crystal	space group	method	remark	atomic volume [Å³/atom]	measured
tetragonal BaMg2Si2	#139	r2SCAN+SOC	-	24	volume = 23.98 Å³/atom (diffraction)
monoclinic Sr2ZnAsP	#11	r2SCAN+rVV10	-	27	-
monoclinic K3Cu3Ta2S8	#15	r2SCAN+rVV10	-	24	-
rhombohedral AgCl3	#166	vdW-DF-cx	doubtful: it relaxed to a cell whose proportions differ from the given one's by over 8%	25	-
tetragonal Ta3Zn	#129	r2SCAN meta-GGA	-	17	-
orthorhombic CrPd	#62	r2SCAN meta-GGA	-	15	-
orthorhombic Ba4Fe3S6F4	#62	r2SCAN meta-GGA	-	21	volume = 21.15 Å³/atom (293 K, diffraction)
stillwellite-type LaGeBO5	#144	HSE06 hybrid DFT	-	12	volume = 12.23 Å³/atom (diffraction)